C14H13AgClN5O4 (space group P21/m) | r²SCAN+rVV10 | distance to the next valence band: 0.06 eV
BaSrTiS4 (space group P21/m), point defect V_Ti | r²SCAN+rVV10 with HSE06 band edges (remark: further charges may be stable) | transition level above valence band (+2/0): 1.56 eV | transition level below conduction band (+2/0): 1.57 eV | transition level above valence band (0/-2): 1.68 eV | transition level below conduction band (0/-2): 1.45 eV | transition level above valence band (-2/-4): 2.57 eV | transition level below conduction band (-2/-4): 0.56 eV
bcc K | AM05 (remark: from a calculation that gave no moduli) | elastic constant C44: 2.6 GPa | elastic constant C66: 2.6 GPa [experiment: C44 = 1.9 GPa (bcc, 298 K)]
BaAsF5 (space group Pbcm) | r²SCAN | rms displacement at 298 K (Ba, a): 0.110 Å | rms displacement at 298 K (Ba, b): 0.108 Å | rms displacement at 298 K (Ba, c): 0.098 Å | rms displacement at 298 K (As, a): 0.127 Å | rms displacement at 298 K (As, b): 0.130 Å | rms displacement at 298 K (As, c): 0.095 Å
VB3 (space group C2/m) | r²SCAN | absorption of a small sphere in water (400 to 700 nm): 11 μm²/μm³ | absorption of a small sphere in water (700 to 1350 nm): 4.1 μm²/μm³
Pd4Cu2AgH3 (space group I4mm) | GGA-PBEsol | logarithmic mean energy of the phonons that couple: 33.0 meV | product of λ and the phonons' mean square energy: 771 meV²
L12 NbIr3(111)/L12 HfIr3(111) | r²SCAN+rVV10 | work of separation: 6.43 J/m² | shortest distance across: 2.69 Å | contact potential: 0.402 eV
NaFe4Mo5O20 (space group P-1) | r²SCAN+U | volume: 14.3 Å³ per atom [experiment: volume = 14.16 Å³/atom (293 K, diffraction)]
Cd3GeI8 (space group R-3m) | HISS | computed band gap: 2.75 eV
amorphous La2O3, holes trapped by the film itself | HSE (remark: this method failed its lab check; a learned potential made the glass) | standard deviation over sites of the transition level above valence band (+2/+1): 0.11 eV | standard deviation over sites of the transition level above valence band (+1/0): 0.08 eV | standard deviation over sites of the transition level above valence band (+2/0): 0.08 eV
CdGa2Cl8 (space group C2/m) | r²SCAN+rVV10 | computed least direct gap: 4.28 eV
YAG (Y3Al5O12) (space group Ia-3d), holes | HSE | Seebeck coefficient at 900 K (doping 1e+18 per cm³): 825 μV/K | Seebeck coefficient at 900 K (doping 1e+19 per cm³): 626 μV/K | Seebeck coefficient at 900 K (doping 1e+20 per cm³): 428 μV/K | Seebeck coefficient at 900 K (doping 1e+21 per cm³): 233 μV/K
Ba2TiSe3S (space group Immm), holes | HSE06 + spin-orbit coupling | Seebeck coefficient at 600 K (doping 1e+18 per cm³): -67 μV/K | Seebeck coefficient at 600 K (doping 1e+19 per cm³): 362 μV/K | Seebeck coefficient at 600 K (doping 1e+20 per cm³): 252 μV/K | Seebeck coefficient at 600 K (doping 1e+21 per cm³): 105 μV/K
Ti6Co2Ni (space group Fmmm) | r²SCAN + spin-orbit coupling | orbital moments (spins along c, Co): 0.038 μB | orbital moments (spins along c, Ni): 0.022 μB | orbital moments (spins along a, Co): 0.038 μB
HfZr3Sb2P2 (space group P3m1) | r²SCAN | volume: 21.1 Å³ per atom
CaLaPd8B2 (space group P6/mmm) | r²SCAN | mean Bader basin volume (Ca): 14.6 Å³ | mean Bader basin volume (La): 19.7 Å³ | mean Bader basin volume (Pd): 18.5 Å³ | mean Bader basin volume (B): 7.2 Å³
trigonal Te, point defect Br_Te | r²SCAN+rVV10 with HSE06 band edges | unpaired electrons (charge +1): 0.00 | unpaired electrons (charge 0): 1 | unpaired electrons (charge -1): 0.00
amorphous Hf10.9Zr10.2Ta6.9Al5O67 | r²SCAN with HSE06's shift (remark: a learned potential made the glass) | computed Tauc gap: 4.960 eV | refractive index at 633 nm: 2.093
Ca2PtAl (space group R3m) | r²SCAN+rVV10 | states at the Fermi level: 0.66 per eV per atom
amorphous Ti73Pb27 oxide | r²SCAN+rVV10 (remark: a learned potential made the glass; this method failed its lab check; its conductivities tend to be low) | Allen-Feldman thermal conductivity (100 K): 0.384 W/(m K) | Allen-Feldman thermal conductivity (150 K): 0.560 W/(m K) | Allen-Feldman thermal conductivity (200 K): 0.689 W/(m K) | Allen-Feldman thermal conductivity (250 K): 0.781 W/(m K) | Allen-Feldman thermal conductivity (400 K): 0.930 W/(m K) | Allen-Feldman thermal conductivity (500 K): 0.976 W/(m K)
LuCr2Si2 (space group I4/mmm) | r²SCAN | bulk modulus: 105 GPa
BeCdSn2P4 (space group I-4), electrons | HSE06 + spin-orbit coupling | Seebeck coefficient at 900 K (doping 1e+18 per cm³): -603 μV/K | Seebeck coefficient at 900 K (doping 1e+19 per cm³): -407 μV/K | Seebeck coefficient at 900 K (doping 1e+20 per cm³): -231 μV/K | Seebeck coefficient at 900 K (doping 1e+21 per cm³): -131 μV/K
K2Mg2(SO4)3 (space group P213) | r²SCAN | mean Bader basin volume (K): 19.8 Å³ | mean Bader basin volume (Mg): 4.6 Å³ | mean Bader basin volume (S): 3.3 Å³ | mean Bader basin volume (O): 15.5 Å³
RbNaAl2(CN2)4 (space group P21212) | HSE | computed least direct gap: 4.57 eV
C16H6Cl2N4 (space group P21/c), under 3 GPa | r²SCAN+D3(BJ) | hole mass (harmonic mean over directions): 2.011 m_e
F-43m BP(110) on C2/c ZnSiO3(110) | r²SCAN+rVV10 | work of separation: 1.12 J/m² | shortest distance across: 1.45 Å | interface dipole: -0.971 eV
Sr3MoN4 (space group C2/c), (110) slab, terminated by a half-occupied layer of N, with N beneath | r²SCAN | outer atoms move out from slab middle (N): -0.59 Å
Ta2V3Mo6 (space group C2/m) | r²SCAN | net magnetic moment: 0.00 μB per atom
YMg3Sb5Se6S6 (space group Cm) | r²SCANh | formation energy: -0.91 eV per atom
SrAl2O(BO3)2 (space group R-3c), at 300 K | r²SCAN | median speed (heat carriers): 2.8 km/s
C6H3KN2O4 (space group Cc) | r²SCAN+rVV10 shifted to the HSE06 gap | refractive index at 589 nm (at 41° from a): 1.46 | refractive index at 589 nm (along b): 1.85 | refractive index at 589 nm (at 43° from c): 1.85
Sr4SbPO (space group I4mm), holes | r²SCAN + spin-orbit coupling | Seebeck coefficient at 900 K (doping 1e+18 per cm³): 640 μV/K | Seebeck coefficient at 900 K (doping 1e+19 per cm³): 443 μV/K | Seebeck coefficient at 900 K (doping 1e+20 per cm³): 253 μV/K | Seebeck coefficient at 900 K (doping 1e+21 per cm³): 105 μV/K